Simulation summary

barium copper phosphide (Ba<sub>3</sub>Cu<sub>2</sub>P<sub>4</sub>) [C2/m] | r²SCAN | energy above the convex hull: 81 meV/atom | energy of cohesion: 3.91 eV atom⁻¹ | DOS at E<sub>F</sub>: 0.38 per eV per atom | Sommerfeld constant without mass enhancement: 8.19 mJ/(mol K²) | crystallographic density D<sub>x</sub>: 5.30 g cm⁻³
intermetallic Sr<sub>2</sub>AgIn<sub>3</sub>Ga<sub>4</sub> [P-4m2] | r²SCAN | energy above the convex hull: 48 meV/atom | energy of cohesion: 2.90 eV atom⁻¹ | DOS at E<sub>F</sub>: 0.30 per eV per atom | Sommerfeld constant without mass enhancement: 7.0 mJ/(mol K²) | crystallographic density D<sub>x</sub>: 6.27 g cm⁻³
SrAu4Zn2 [I4/mmm] | r²SCAN | energy above the convex hull: 31 meV/atom | energy of cohesion: 3.11 eV atom⁻¹ | DOS at E<sub>F</sub>: 0.25 per eV per atom | Sommerfeld constant without mass enhancement: 4.13 mJ/(mol K²) | crystallographic density D<sub>x</sub>: 12.51 g cm⁻³ | formation energy per atom including spin-orbit coupling: -0.476 eV atom⁻¹
scandium titanium aluminum carbide (Sc<sub>2</sub>Ti<sub>4</sub>Al<sub>3</sub>C<sub>3</sub>) [C2/c] | r²SCAN | energy above the convex hull: 17 meV/atom | energy of cohesion: 5.80 eV atom⁻¹ | DOS at E<sub>F</sub>: 0.38 per eV per atom | Sommerfeld constant without mass enhancement: 10.6 mJ/(mol K²) | crystallographic density D<sub>x</sub>: 3.74 g cm⁻³
strontium ruthenium iridium silicide (Sr<sub>2</sub>RuIrSi<sub>2</sub>) [P-4m2] | r²SCAN | energy above the convex hull: 0.0 meV/atom | energy of cohesion: 5.14 eV atom⁻¹ | DOS at E<sub>F</sub>: 0.41 per eV per atom | Sommerfeld constant without mass enhancement: 5.82 mJ/(mol K²) | crystallographic density D<sub>x</sub>: 5.87 g cm⁻³ | formation energy per atom including spin-orbit coupling: -0.743 eV atom⁻¹
Hf2CuC [Cmcm] | r²SCAN | energy above the convex hull: 51 meV/atom | energy of cohesion: 6.66 eV atom⁻¹ | DOS at E<sub>F</sub>: 0.47 per eV per atom | Sommerfeld constant without mass enhancement: 4.44 mJ/(mol K²) | crystallographic density D<sub>x</sub>: 12.03 g cm⁻³ | formation energy per atom including spin-orbit coupling: -0.608 eV atom⁻¹
manganese phosphide (Mn<sub>3</sub>P) [Cmcm] | r²SCAN | energy above the convex hull: 2 meV/atom | energy of cohesion: 3.68 eV atom⁻¹ | DOS at E<sub>F</sub>: 0.32 per eV per atom | Sommerfeld constant without mass enhancement: 3.04 mJ/(mol K²) | crystallographic density D<sub>x</sub>: 6.30 g cm⁻³; vs measured: Mn3P (I-4): Sommerfeld coefficient = 104 mJ/(mol K²), density = 6.698 g/cm³ (X-ray)
Hf6BSb2 [P-62m] | r²SCAN | energy above the convex hull: 0.0 meV/atom | energy of cohesion: 6.07 eV atom⁻¹ | DOS at E<sub>F</sub>: 0.27 per eV per atom | Sommerfeld constant without mass enhancement: 5.67 mJ/(mol K²) | crystallographic density D<sub>x</sub>: 12.41 g cm⁻³ | formation energy per atom including spin-orbit coupling: -0.573 eV atom⁻¹